Task: estimate the HSE06 hybrid DFT result for Lu2O3 (R-3c).
Answer: calculated minimum direct band gap 5.90 eV and calculated band gap including spin-orbit coupling 5.86 eV
As measured, Lu2O3 (Ia-3) has a band gap of 5.79 eV (optical spectra) and a band gap of 5.5 eV.

Task: estimate the r2SCAN meta-GGA result for Rb3KSb2O5 (Cm).
Answer: mh at 11° to [001] 3.8 mₑ, hole mass 11° off the bc-plane normal 10 mₑ and hole effective mass along b 11 mₑ

Task: estimate the r2SCAN meta-GGA result for Ba3Sr6Pt (R-3m).
Answer: Ba 5d partial density of states at the Fermi level per eV per Ba atom 0.93, Sr 4d partial density of states at the Fermi level per eV per Sr atom 0.48 and Pt 5d partial density of states at the Fermi level per eV per Pt atom 0.049

Q: What does r²SCAN with spin–orbit coupling give for n-type carriers in ZnBeSe2 (Pna2_1)?
A: The max. power factor/τ (Seebeck magnitude ≥ 100 μV/K, T = 300 K) is 20 ×10¹⁰ W/(m K² s).

Q: What does r²SCAN+rVV10 give for YB3O6 (I-42d)?
A: The magnetic moment per atom is 0.0 μB per atom.

Task: estimate the r²SCAN+rVV10 result for Cd5SeS4 (R3m) (at 300 K).
Answer: phonon frequency at 50% of cumulative κ_lat (grain size 100 nm) 46 1/cm and phonon frequency at 90% of cumulative κ_lat (grain size 100 nm) 109 1/cm

Q: What does r²SCAN+rVV10 give for C5H4AgN2O6Re (P2_1/c)?
A: The m*e (∥ layers) is 5.5 mₑ, the electron density-of-states effective mass is 4.7 mₑ, the electron effective density of states (Nc) at 300 K is 2.5e+20 per cm³, the energy separation to the next conduction band is 0.00 eV, the hole effective mass mh* is 3.2 mₑ and the hole eff. mass (in-plane) is 2.1 mₑ.

Q: What does r²SCAN+rVV10 with HSE06 band edges give for P63/mmc Mg(0001) on I-42d ZnGeP2(101) (remark: this method failed a lab check: a barrier's change between two metals on one substrate)?
A: The n-type Schottky barrier height is 1.02 eV and the p-type Schottky barrier height is 0.852 eV.

Task: estimate the RPA+ on HSE06's orbitals result for H migration by the interstitial mechanism in Al2O3 (corundum, charge +1) (remark: this method missed its lab check).
Answer: three-dimensional diffusion barrier 0.90 eV

Task: estimate the r2SCAN meta-GGA result for MgGaSn (P-1).
Answer: Im ε_inter at ħω = 0.5 eV 89, Im ε_inter at ħω = 0.75 eV 73, Im ε_inter at ħω = 1 eV 63, Im ε_inter at ħω = 1.25 eV 49, Im ε_inter at ħω = 1.5 eV 41 and Im ε_inter at ħω = 2 eV 24

Q: What does r2SCAN meta-GGA give for Zr6CuGa2 (P-62m)?
A: The V/N is 20 Å³/atom.

Task: estimate the PBEsol on HSE06 bands with spin–orbit coupling result for MgCdSTe (Pmm2) (biaxial ε∥ = -3%, (001) plane).
Answer: isotropic average of the electron mobility at T = 300 K 327.1 cm² V⁻¹ s⁻¹, 300 K electron mobility averaged within the strain plane 316.4 cm² V⁻¹ s⁻¹, μe at 300 K (⊥ strained plane) 348.5 cm² V⁻¹ s⁻¹, hole mobility μh at 300 K (averaged over directions) 34.58 cm² V⁻¹ s⁻¹, average hole drift mobility in the plane of strain at 300 K 46.87 cm² V⁻¹ s⁻¹ and hole drift mobility perpendicular to the plane of strain (T = 300 K) 9.994 cm² V⁻¹ s⁻¹

Q: What does r2SCAN meta-GGA give for a neutral aluminum-site vacancy in TiGaAl (I4_1/amd) (24 atoms per supercell, pure elements as reference)?
A: The ΔEf is 2.1 eV.

Task: estimate the r2SCAN meta-GGA result for Cr2AlC (R-3m).
Answer: intensity reflection coefficient at 450 nm 44 %, intensity reflection coefficient at 550 nm 50 %, intensity reflection coefficient at 633 nm 60 % and intensity reflection coefficient at 650 nm 61 %

Task: estimate the r²SCAN with spin–orbit coupling result for n-type carriers in NaGe2N3 (Cmc2_1).
Answer: Seebeck coefficient at 900 K and a carrier concentration of 1e+18 cm⁻³ -476 μV/K, Seebeck coefficient at 900 K and a carrier concentration of 1e+19 cm⁻³ -281 μV/K and Seebeck coefficient at 900 K and a carrier concentration of 1e+20 cm⁻³ -114 μV/K

Task: estimate the r2SCAN meta-GGA result for Mg3Rh4Ge (I4/mmm).
Answer: maximum ρλ over the transport axes 14.5 ×10⁻¹⁶ Ω m²